Simulation summary

tetragonal GaBSb2 (#115) / PET-OMAD-S (machine-learned potential) / formation energy 0.2 eV per atom
B3 beryllium sulfide, pressure: 6 GPa / LDA / hole mass (harmonic mean over directions) 0.438 m_e
rhombohedral VTcF6 (#148) / PBE+U / formation energy -2.7 eV per atom
c-boron nitride / PBEsol / shear modulus (Hill average) 388.2 GPa / Young's modulus (Hill average) 872.0 GPa / elastic constant C11 792.2 GPa / elastic constant C12 182.3 GPa / elastic constant C44 456.2 GPa; vs experiment: shear modulus 399 GPa (zincblende, single crystal, Brillouin scattering), Young's modulus 850 GPa (cubic, polycrystal, bulk, 100 nm indent depth, nanoindentation), C11 820 GPa (cubic (c-BN)), C12 190 GPa, C44 480 GPa (cubic)
tetragonal Ta3W5ReRu (#99), wavelength: 633, thickness: 10 / PBE / chroma C* 3 / share of sunlight that a flat surface absorbs 37 % / transmittance of daylight through a film 10 nm thick 19 % / width of the hyperbolic range of photon energy 0.00 eV / contrast of the reflectance between polarisations at 633 nm 0 points / mean absorption of a small sphere in water from 400 to 700 nm 10.1 μm² per μm³
orthorhombic LuSCl (#59) / r2SCAN+rVV10 / calculated least direct gap 3.15 eV
triclinic Ca2Cr5O10 (#2) / r2SCAN+U / lead of parallel spins over the best other order -7 meV per magnetic atom
rhombohedral Ac4P2H2TeS (#160) / optB86b-vdW / density 7.32 g/cm³